Simulation summary

Measurements on VC (Fm-3m) find a volume of 9.14 Å³/atom (diffraction).
Task: estimate the r2SCAN meta-GGA result for rock-salt VC in #225.
Answer: atomic volume 9 Å³/atom

Q: What does r²SCAN+rVV10 give for Li$_{4}$Al$_{3}$H$_{3}$ in #166?
A: The atomic volume is 11 Å³/atom.

Task: estimate the r²SCAN+rVV10 result for Mg$_{2}$In$_{2}$Se$_{5}$ in #5.
Answer: atomic volume 28 Å³/atom

Q: What does DFT (PBE) give for BaLaDyMgS5 in Cmc21?
A: The atomic volume is 25 Å³/atom.

Task: estimate the r2SCAN meta-GGA result for LiWF$_{5}$ in #85.
Answer: atomic volume 14 Å³/atom

Task: estimate the DFT-LDA result for Li4(SO4)S in P-42m.
Answer: atomic volume 12 Å³/atom

Q: What does vdW-DF2 give for Zr$_{2}$TiC$_{3}$ in #164?
A: The atomic volume is 13 Å³/atom.

Q: What does r2SCAN meta-GGA give for half-Heusler LuNiBi?
A: The atomic volume is 21 Å³/atom.

Task: estimate the DFT (PBE) result for MoOCl$_{3}$ in #102.
Answer: atomic volume 29 Å³/atom

Task: estimate the PET-OMAD-S (machine-learned potential) result for IrPd in P4/mmm.
Answer: atomic volume 14 Å³/atom

Task: estimate the r2SCAN meta-GGA result for LiNbO3-type LiOsO$_{3}$.
Answer: atomic volume 10 Å³/atom

Q: What does r²SCAN+rVV10 give for KScCl$_{3}$ in #194?
A: The atomic volume is 25 Å³/atom.

Task: estimate the r2SCAN meta-GGA result for K$_{2}$PtBr$_{4}$ in #123.
Answer: atomic volume 34 Å³/atom

Q: What does r²SCAN+rVV10 give for Zn$_{4}$SbPI$_{2}$ in #7?
A: The atomic volume is 28 Å³/atom.

Q: What does r²SCAN+rVV10 give for Li$_{4}$Tl$_{2}$BeCl$_{12}$ in #1?
A: The atomic volume is 22 Å³/atom.

Task: estimate the r²SCAN+rVV10 result for GeH3AsO6 in P1.
Answer: atomic volume 9 Å³/atom

Q: What does DFT (PBEsol) give for L12 ScAl3 in Pm-3m (at 5 GPa)?
A: The atomic volume is 16 Å³/atom.

Task: estimate the r²SCAN+rVV10 result for CuTa$_{3}$S$_{6}$ in #193.
Answer: atomic volume 18 Å³/atom

As measured, NiP2 (C2/c) has a volume of 14.50 Å³/atom (diffraction).
Q: What does DFT (PBEsol) give for pyrite-type NiP$_{2}$?
A: The atomic volume is 13 Å³/atom.

Q: What does MACE-MPA-0 (machine-learned potential) give for Ba$_{2}$ZrNbO$_{6}$ in #123?
A: The atomic volume is 15 Å³/atom.

Q: What does rev-vdW-DF2 give for Tl$_{2}$SnAs$_{2}$Se$_{6}$ in #147?
A: The atomic volume is 29 Å³/atom.

Q: What does r²SCAN+rVV10 give for BaOs$_{2}$Sb$_{2}$ in #139?
A: The atomic volume is 24 Å³/atom.

In experiments on SiPt (Pnma), the volume is 14.79 Å³/atom (diffraction).
Q: What does DFT (PBEsol) give for SiPt in Pmma?
A: The atomic volume is 14 Å³/atom.

When unstrained MgAl2O4 (Fd-3m) is measured, the volume is 9.42 Å³/atom (diffraction).
Q: What does TPSS give for MgAl2O4 spinel in Fd-3m (-4.5% biaxial strain in the (001) plane)?
A: The atomic volume is 9 Å³/atom.